First-principles data

Crystal; Symmetry; Case; observed; Theory; Remark; Result
Ba3Cr2MoO9; P63/mmc; -; -; r2SCAN+U; -; "average vibrational frequency of the barium atoms 110 cm⁻¹; average vibrational frequency of the chromium atoms 309 cm⁻¹; average vibrational frequency of the molybdenum atoms 277 cm⁻¹; average vibrational frequency of the oxygen atoms 417 cm⁻¹"
In2Hf3Se6; C2/m; -; -; r2SCAN+rVV10; -; "CIELAB lightness 66; a* (CIELAB colour) -6; CIELAB yellow-blue coordinate b* -5; C* 8"
dolomite-type MgSn(BO3)2; -; nitrogen-for-oxygen substitution; -; r2SCAN with HSE06 band edges; -; PL band width W(300 K) for hole capture by the -1 state 0.81 eV
Cr2Mn4Ga3N3; C2/c; -; -; r2SCAN; -; "average QTAIM atomic volume of Cr 10.1 Å³; average QTAIM atomic volume of Mn 10.3 Å³; average QTAIM atomic volume of Ga 17.3 Å³; average QTAIM atomic volume of N 10.3 Å³"
Sc5Zr4N10; C2/m; -; -; r2SCAN; -; maximum ρλ over the transport axes 50.0 ×10⁻¹⁶ Ω m²
SrMn2As2; P-3m1; -; -; r2SCAN; -; "crystal density 4.97 g/cc; energy relative to competing phases -121 meV/atom; cohesive energy 3.73 eV/atom"
Sc8As3Te4S; R-3m; -; -; r2SCAN; -; "C_abs/V of a small sphere in water (400–700 nm) 14 μm²/μm³; C_abs/V of a small sphere in water (700–1350 nm) 11 μm²/μm³"
cristobalite-like BPO4; -; -; refractive index = 1.5947 (cristobalite type, at 589 nm, in the basal plane), refractive index = 1.6117 (along c, extraordinary index at 400 nm); r2SCAN shifted to the HSE06 gap; -; "index of refraction at 589 nm for light polarized perpendicular to the c-axis 1.59; refractive index for 589 nm light polarised parallel to the c-axis 1.58"
FeCr2Te4; C2/m; (100)-oriented surface, terminated by half a plane of Fe, with 2 Te beneath; -; r2SCAN; -; workfunction 4.38 eV
Be2SnSiAs4; I-4; -; -; HISS; -; calculated band gap 1.66 eV
ZnNiPtO4; Imma; at 300 kelvin; -; r2SCAN+U; -; "cubic anharmonic force as a percentage of the harmonic force at classical thermal displacements 15; 100 × τ_4ph⁻¹/τ_total⁻¹ for heat-carrying modes 5; wave-like tunneling share of κL in percent 1"
Cu2NiSnSe4; C2; -; -; r2SCAN; -; "ωp 1.01 eV; RMS Fermi velocity 2.85 ×10⁵ m/s; product of electrical resistivity ρ and carrier mean free path λ 156 ×10⁻¹⁶ Ω m²; lowest Drude plasma frequency 0.42 eV; maximum plasma energy ħω_p 1.53 eV; ρ × λ (best axis) 78.3 ×10⁻¹⁶ Ω m²"
LuP0.25V0.75O4; I41/amd; configurationally random alloy; -; r2SCAN; -; "mean nearest-neighbor V–O bond distance 1.70 Å; mean nearest-neighbor P–O bond distance 1.55 Å"
C4H12AlLi; P21/c; -; -; r2SCAN+rVV10; -; "magnitude of e²qQ/h at the Al site 2.97 MHz; position of the highest-frequency peak in the aluminum NQR spectrum 0.861 MHz"
TiMo2Sn; Ama2; -; -; r2SCAN; -; maximum ρλ over the transport axes 42.3 ×10⁻¹⁶ Ω m²
HfNb2MoO6; R3; -; -; r2SCAN; doubtful; ΔEf -2.44 eV/atom
CaCuPtSi2; I-4m2; +2.4% biaxial strain in the (001) plane; -; PET-OMAD-S (machine-learned potential); without LO-TO splitting; highest-frequency Γ mode without LO–TO splitting 401 cm⁻¹
AgAsO3; C2/m; -; -; r2SCAN; elastically unstable; single-crystal elastic constant C46 7.5 GPa
pyrochlore Er2V2O7; -; j: 0.1, double counting: following, bands: pbesol, kelvin: 600; -; PBEsol+DMFT at 600 K with J = 0.1 eV; 4f levels left out; relative DMFT spectral weight of the magnetic ions at the poorer gap edge (taken as 0 for no gap or a gap set by a wide band) 85 %
La3Pt4Al7; C2/m; -; -; r2SCAN; -; "interband ε2 at 3 eV 11; interband ε2 at 5 eV 8.3"
BaSrMo2O6; Fm-3m; u: 4.1, j: 0.1, double counting: following, bands: pbesol, kelvin: 600; -; PBEsol+DMFT at 600 K with U = 4.1 eV and J = 0.1 eV; -; relative DMFT spectral weight of the magnetic ions at the poorer gap edge (taken as 0 for no gap or a gap set by a wide band) 0.00 %
SiTeS; P21/c; -; -; r2SCAN+rVV10; -; "effective hole mass along a direction tilted 7° from the normal to the b–c plane 1.5 m_0; hole effective mass along the b axis 2.0 m_0; effective mass of holes at 7° to the c-axis 2.6 m_0"
BaPd2Sn; Pnma; (110)-oriented surface; -; r2SCAN; -; workfunction 3.24 eV
NiOsF6; R-3; -; -; r2SCAN+U; -; magnetic moment 0.00 Bohr magnetons per atom